Calculated properties

Compound  Symmetry  System  Method  Remark  Result  measured
wurtzite-stannite HgCu2SiSe4  -  -  r²SCAN  -  static dielectric constant ε_0 15  -
TlMnF4  C2/c  -  PBE  -  ΔH_f -2.3 eV per atom  -
Cr5Ga3  I4/mcm  double counting: fixed, kelvin: 600  PBEsol+DMFT at 600 K with a fixed double counting, paramagnetic  -  band gap of the paramagnetic state from DMFT 0.0 eV; DMFT quasiparticle mass enhancement m*/m_b 1.5; Sommerfeld parameter γ per f.u. in dynamical mean-field theory (DMFT) 21.2 mJ/(mol K²); largest long-lived local moment of the paramagnet along a single axis from dynamical mean-field theory 0.5 μ_B; largest instantaneous local magnetic moment along one axis from DMFT 2.17 μ_B  -
BiLi2Na11  P4/mmm  -  r²SCAN  -  density 1.66 g/cm^3; energy relative to competing phases 91 meV per atom; crystal binding energy relative to isolated atoms 1.32 eV per atom; total DOS at the Fermi energy 0.45 per eV per atom  -
Ag2BiSe2  P-3m1  -  r²SCAN  -  ΔH_f -0.1 eV per atom  -
Zr2N2S  P63/mmc  -  r²SCAN  -  density 5.52 g/cm^3; energy relative to competing phases -181 meV per atom; crystal binding energy relative to isolated atoms 6.77 eV per atom  -
Zn2SrP2  P-3m1  -  PBEsol  -  lattice parameter a 4.049 Å; lattice parameter c 7.024 Å; density 4.667 g/cm^3; ⟨d_NN⟩ 2.552 Å  a = 4.1 Å (powder, Guinier X-ray diffraction)
rutile-type IrO2  -  -  r²SCAN  -  average volume per atom 11 Å3/atom  volume = 10.68 Å³/atom (diffraction)
SnPbLi2  P4/mmm  -1.5% uniaxial strain along [110]  vdW-DF-cx  -  σ (uniaxial, tension positive) -0.610 GPa  -
Rb2SiF6  Fm-3m  on the lattice of K2SiF6  HSE06@PBE  -  calculated direct gap E_g,dir 10.38 eV  -
BN  P-6m2  two-dimensional crystal, 3 layers  revPBE  doubtful: it includes the strain energy of another functional's geometry  cleaving energy -0.2 J/m2  -
OsSi  Pm-3m  -  LDA  -  DOS within ~0.4 eV of E_F 0.162 states/eV per atom  -
AuKTe  Pmma  -  r²SCAN+rVV10  -  ΔH_f -0.7 eV per atom  -
AlN  -  +1.5% uniaxial strain along [1-100]  PBEsol  -  CBM effective mass 0.29 m0  -
thoreaulite (Ta2SnO6)  -  -  HSE06  -  calculated minimum direct band gap 3.09 eV  -
YNBr  C2/m  -  r²SCAN+rVV10  -  ΔH_f -1.7 eV per atom  -